DFT results

r²SCAN+U gives orthorhombic Cs₂RbCoF₆ [#71] a minimum Co–F interatomic distance of 1.91 Å, a minimum Rb–F interatomic distance of 2.67 Å and a minimum Cs–F interatomic distance of 3.25 Å.
DFT (r2SCAN) predicts that tetragonal BeZnSi₂P₄ [#82] has a powder d_eff of 29.7 pm/V, a largest nonlinear optical coefficient d with fundamental and second harmonic polarised in the same direction of 40.5 pm/V and a Miller δ of 0.055 pm/V.
r²SCAN+U predicts that Tl2CaFe3F12 [C2/m] has a net spin magnetic moment including spin–orbit interaction of 4.00 μB per formula unit.
Experiment gives ZnCr2S4 (Fd-3m) a saturation moment per atom of 0.8571 μB (single crystal, in a saturating field, 1.5 K, pulsed-field magnetisation). DFT (r2SCAN) gives thiospinel ZnCr₂S₄ a maximum local magnetic moment of 2.77 μ_B, a spontaneous magnetization of 0.56 T and a ferromagnetic stabilization energy relative to the lowest competing magnetic order of 1 meV per magnetic atom.
r²SCAN with HSE06 band edges gives a lithium-for-strontium substitution (LiSr) in orthorhombic SrAg₂SiS₄ [#23] (at the chemical potential limit most favorable to the defect) a formation energy (charge 0, Fermi level at VBM) of 0.20 eV and a formation energy (charge -1, Fermi level at VBM) of 0.24 eV.
DFT-PBEsol predicts that monoclinic In₂Ti₂O₇ [#12] has a lowest optical phonon frequency at Γ (imaginary shown as negative) of 100.8 1/cm, an average ε_∞ of 4.551 and a n_∞ (orientational average) of 2.133.
r²SCAN+rVV10 with HSE06 band edges predicts that an AgScO₂(011̄2)/KLaTe₂(011̄2) junction has a valence band offset ΔE_v (positive if lower in the substrate) of -1.50 eV and a conduction band offset ΔE_c (positive if lower in the substrate) of 0.06 eV.
DFT (r2SCAN) predicts that tetragonal Nb₂WGa₂ [#127] has a number of 4d electrons per niobium atom in filled states of 4.3, an E_F-referenced center of mass of the occupied Nb 4d partial DOS of -2.58 eV, a number of 5d electrons per tungsten atom in filled states of 4.9, an E_F-referenced center of mass of the occupied W 5d partial DOS of -2.32 eV, a number of 4s electrons per gallium atom in filled states of 1.0 and an E_F-referenced center of mass of the occupied Ga 4s partial DOS of -7.73 eV.
r²SCAN+rVV10 gives trigonal ScInSnI₆ [#149] a minimum Sc–I interatomic distance of 2.90 Å, a minimum Sn–I interatomic distance of 3.14 Å and a minimum In–I interatomic distance of 3.38 Å.
r²SCAN+U gives monoclinic Mn₃Sb(PO₄)₄ [#6] an energy above hull (E_hull) of 77 meV/atom, a D_calc of 3.86 g/cm^3 and an E_form (SOC) of -2.230 eV per atom.
MGGAC predicts that cubic Na₂SnH₆ [#225] has a direction-averaged hole mass m_h (harmonic mean) of 0.719 mₑ.
hybrid DFT (HSE06) predicts that rhombohedral CsLi₂BiBr₆ [#148] has a calculated band gap of 4.24 eV.
r²SCAN+rVV10 gives Dy2Te5O13 [P-1] (remark: 4f levels left out) an exfoliation energy normalised by in-plane area of 47.5 meV/Å², an E_exf per atom of 68 meV/atom, a depth of the monolayer valence band maximum below the vacuum level of 5.83 eV and a depth of the monolayer conduction band minimum below the vacuum level of 2.29 eV.
DFT (r2SCAN) predicts that hexagonal In₅C₃N [#186] has a Hill-averaged shear modulus G_H of 55.07 GPa, a VRH-averaged elastic modulus E of 142.0 GPa, an elastic modulus C11 of 201.4 GPa, an elastic modulus C12 of 99.71 GPa, an elastic modulus C13 of 59.68 GPa and an elastic modulus C33 of 179.1 GPa.
DFT (r2SCAN) predicts that Ba4InSn3 [Pmm2] has an elastic constant C44 of 12.9 GPa, an elastic constant C55 of 13.2 GPa and an elastic constant C66 of 28.7 GPa.
DFT-PBEsol gives a zinc-for-aluminum substitution (ZnAl) in rhombohedral LuAlB₂O₆ [#148] (1/4 substitution) a substitution energy of 6.17 eV.